At the r2SCAN + spin-orbit coupling level, mobile holes (h⁺) in KScO2 (space group R-3m) shows a S (300 K, doping 1e+18 cm⁻³) of 664 μV/K, a S (300 K, doping 1e+19 cm⁻³) of 467 μV/K, a S (300 K, doping 1e+20 cm⁻³) of 280 μV/K and a S (300 K, doping 1e+21 cm⁻³) of 136 μV/K.
According to EAM (force field), MoPt3Cu2 (space group P4/mmm) has a mean atomic volume of 13.8 Å³/atom.
According to r2SCAN+U, NiCo2RhO6 (space group R3) has a density of states at the Fermi level of 0.32 per eV per atom.
At the r2SCAN+rVV10 level, SrCe2Se4 (space group I-42d) shows a magnetization M of 0.00 Bohr magnetons per atom.
At the r2SCAN+rVV10 level, Rh2I5Br (space group Cm) shows a ΔHf of -0.68 eV atom⁻¹.
At the r2SCAN+U+rVV10 level, LiV2F10·2H2O (space group P1) shows a Bader partial charge averaged over Li sites of 0.91 e, a Bader partial charge averaged over V sites of 2.53 e, a Bader partial charge averaged over O sites of -1.21 e, a Bader partial charge averaged over H sites of 0.67 e and a Bader partial charge averaged over F sites of -0.62 e.
At the DFT-r2SCAN level, K2NpSbO6 (space group Fm-3m) shows a ΔE_hull of 15 meV atom⁻¹, an E_coh per atom of 4.95 eV atom⁻¹, a density of 6.28 g/cc and a formation enthalpy with spin-orbit coupling of -2.395 eV atom⁻¹.
According to r2SCAN+rVV10, SnP2O3Cl8 (space group P-1) has an electron effective mass me* at 18° from a of 0.96 m_e, an effective electron mass at 34° to the b* axis of 1.1 m_e and an effective electron mass at 30° to the c direction of 1.4 m_e.
At the DFT-PBEsol level, GaPO4 (space group I-4) shows a mean atomic volume of 15.0 Å³/atom. Experimentally, GaPO4 (P3121) has a volume of 12.60 Å³/atom (173 K, diffraction).
At the r2SCAN+rVV10 level, K4OBrCl (space group Cmcm) shows an average Bader volume per K atom of 22.1 Å^3, an average Bader volume per O atom of 19.3 Å^3, an average Bader volume per Br atom of 48.5 Å^3 and an average Bader volume per Cl atom of 43.3 Å^3.
At the DFT-r2SCAN level, a (001)-oriented Zr8C3N2 surface (space group C2/m) (top layer 4 Zr, then C2N2) shows a work function Φ of 4.53 eV.
According to DFT-HSE06, the Nb 3d5/2 core level of NbReSi (space group P-62m) has a binding energy relative to the Fermi level of 202.52 eV.
At the DFT-r2SCAN level, ScTiCoRu (space group P4mm) shows a first-neighbor distance r(Ti–Co) of 2.62 Å, a first-neighbor distance r(Ti–Ru) of 2.62 Å and a first-neighbor distance r(Sc–Co) of 2.73 Å.
According to DFT-HSE06, the (Ga_{Al} + Cl_{O}) complex in alpha-Al2O3 (space group R-3c) has a binding energy of the complex ((Cl_{O}-Ga_{Al})^+2 formed from Cl_{O}^+1 + Ga_{Al}^+1, positive means attraction) of 0.02 eV and a binding energy of the complex ((Cl_{O}-Ga_{Al})^+1 formed from Cl_{O}^+1 + Ga_{Al}^0, positive means attraction) of 0.15 eV.
According to r2SCAN shifted to the HSE06 gap, AlTaO4 (space group Cmmm) has a RI at 589 nm (along a) of 2.13, a nb(589 nm) of 1.97 and a refractive index along the c axis at 589 nm of 2.14.
According to DD-r2SCANH, PbAt2 (space group R-3m) has a calculated Eg (direct) of 2.519 eV.
According to r2SCAN+rVV10, hexagonal MoS2 (0001)/hexagonal WSe2 (0001) has a work of separation (WoS) of 0.39 J m-2, a shortest interatomic distance across the interface of 3.59 Å and a dipole-induced potential shift at the interface of 0.22 eV.
According to r2SCAN+U+rVV10, RbTl2CuBr5 (space group I4cm) has an electric field gradient Vzz at Rb of -0.31 ×10²¹ V/m², a Rb-site field-gradient asymmetry parameter of 0.14, an unsigned quadrupole coupling constant (QCC) of Rb of 1.00 MHz, a highest pure quadrupole resonance frequency of rubidium of 0.503 MHz, an electric field gradient Vzz at Tl of -7.28 ×10²¹ V/m² and a Tl-site field-gradient asymmetry parameter of 0.56.
According to DFT-PBEsol, ZrV2B2 (space group I4/mmm) has a frequency of the lowest Γ-point optical mode (negative values denote imaginary frequencies) of 215.8 cm-1, an e-ph resistivity at 300 K (I ∥ ab) of 11.53 μΩ cm, a phonon-limited electrical resistivity ρc at 300 K of 15.11 μΩ cm, a λ of 0.329 and an electron mean free path at 300 K of 8.572 nm.
According to DFT-r2SCAN, GdO (space group P2_1/m) has a density of 6.52 g/cc, an E_coh per atom of 6.49 eV atom⁻¹ and a total density of states (TDOS) at EF of 0.117 per eV per atom.
According to DFT-r2SCAN, Cu3Nb2O8 (space group P-1) (remark: without LO-TO splitting) has a highest phonon wavenumber at q = 0 (without LO–TO splitting) of 869 cm-1. In experiments on it, the highest zone-centre phonon is 886 cm⁻¹ (powder, 295 K, Raman).
According to DFT-r2SCAN, antiperovskite La3AlC has a density of states at the Fermi level of 0.62 per eV per atom.
At the r2SCAN shifted to the HSE06 gap level, SrGaTaO5 (space group C2/c) shows an index of refraction at 589 nm approximately perpendicular to the bc-plane of 1.94, a nb(589 nm) of 1.94 and a refractive index at 589 nm at 8° to the c axis of 1.96.
According to r2SCAN with HSE06 band edges, the VCoSi/H-terminated diamond (001) interface (remark: this method failed its lab check) has a Schottky barrier to the conduction band of 4.92 eV and a Schottky barrier to the valence band of 0.37 eV.